{"formula": "LaFe2Sn2", "sg": "I4/mmm", "xc": "PBEsol+DMFT", "theoretical band gap [eV]": 0.00}
{"formula": "HfxZr1−xSiO4 (x = 0.125)", "sg": "I4_1/amd, #141", "case": "substitutionally disordered alloy", "xc": "hybrid DFT (HSE06)", "theoretical band gap [eV]": 6.48}
{"formula": "HgZn5Se2Te4", "sg": "P3m1, #156", "xc": "DFT (PBEsol)", "theoretical band gap [eV]": 0.29}
{"formula": "TaAuZn4", "sg": "P6/mmm, #191", "xc": "r²SCAN+SOC", "theoretical band gap [eV]": 0.00}
{"formula": "InPS4", "sg": "I-4, #82", "case": "at the r²SCAN equilibrium geometry", "xc": "QSGW with the vertex", "theoretical band gap [eV]": 4.05, "measured": "band gap 3.44 eV"}
{"formula": "MnNi5", "sg": "P-6m2, #187", "xc": "OFR2", "theoretical band gap [eV]": 0.00}
{"formula": "SrSc2Se4", "sg": "Fd-3m", "xc": "hybrid DFT (HSE06)", "theoretical band gap [eV]": 2.66}
{"formula": "AuAg6", "sg": "R-3m, #166", "case": "at p = 2.5 GPa", "xc": "DFT (r2SCAN)", "theoretical band gap [eV]": 0.00}
{"formula": "Ba2BiH", "sg": "P4/nmm, #129", "xc": "DFT (r2SCAN)", "theoretical band gap [eV]": 0.93}
{"formula": "CaGa2Te4", "sg": "Cccm", "xc": "DFT-LDA", "theoretical band gap [eV]": 0.28}
{"formula": "VTe2 (vanadium(IV) telluride)", "sg": "R3m, #160", "xc": "hybrid DFT (HSE06)", "theoretical band gap [eV]": 0.40}
{"formula": "C6N4", "sg": "P21/c", "case": "at 8 GPa", "xc": "HSE03", "theoretical band gap [eV]": 2.24}
{"formula": "TaNbO4F2", "sg": "P1, #1", "xc": "DFT (r2SCAN)", "theoretical band gap [eV]": 2.96}
{"formula": "BaCd2Pd", "sg": "Cmcm, #63", "case": "constrained to the BaMg2Pd lattice", "xc": "DFT (PBEsol)", "theoretical band gap [eV]": 0.00}
{"formula": "TaTi2S2Se4", "sg": "Cm", "case": "-1.5% biaxial strain in the (001) plane, other dimensions held", "xc": "HSE06+D3(BJ)", "theoretical band gap [eV]": 0.00}
{"formula": "PdNi2B", "sg": "Cmcm, #63", "case": "(010) facet, t_film = 8.3 Å", "xc": "r²SCAN+rVV10", "theoretical band gap [eV]": 0.00}
{"formula": "Pb5SSe2Te2", "sg": "I4mm, #107", "xc": "v2-sregTM", "theoretical band gap [eV]": 0.68}
{"formula": "Sr2ScBi2", "sg": "Ibam, #72", "xc": "hybrid DFT (HSE06)", "theoretical band gap [eV]": 0.52}
{"formula": "SrBiO3", "sg": "C2/c, #15", "xc": "hybrid DFT (HSE06)", "theoretical band gap [eV]": 1.38}
{"formula": "GeSi2As3", "sg": "C2/m", "xc": "hybrid DFT (HSE06)", "theoretical band gap [eV]": 1.37}
{"formula": "SrBiAs", "sg": "Cmcm, #63", "xc": "r²SCAN+D3(BJ)+SOC", "theoretical band gap [eV]": 0.00}
{"formula": "Ni2Rh6Zn", "sg": "C2/c, #15", "xc": "hybrid DFT (HSE06)", "theoretical band gap [eV]": 0.00}
{"formula": "LaAl2Si2", "sg": "P-3m1", "case": "+3% biaxial strain in the (0001) plane, other dimensions held", "xc": "DFT (PBEsol)", "theoretical band gap [eV]": 0.00}
{"formula": "CoNiAlSi2", "sg": "P2/c, #13", "case": "SL with (m, n) = (2, 2)", "xc": "DFT (PBEsol)", "theoretical band gap [eV]": 0.00}